Calculated properties

## Mg2PN3 in Cc
a hybrid's calculation of manganese's light (HSE06 ΔSCF on r2SCAN+U's structure, scaled to measurement) results
luminescence energy of divalent manganese: 1.742 eV

## ordered Mg0.8Zn0.2O in I4/m, ion: Mn2+, site: Mg
a hybrid's calculation of manganese's light (HSE06 ΔSCF on r2SCAN+U's structure, scaled to measurement) results
luminescence energy of divalent manganese: 1.652 eV

## calcium zinc oxysulfide in P6_3mc
a hybrid's calculation of manganese's light (HSE06 ΔSCF on r2SCAN+U's structure, scaled to measurement) results
luminescence energy of divalent manganese: 1.962 eV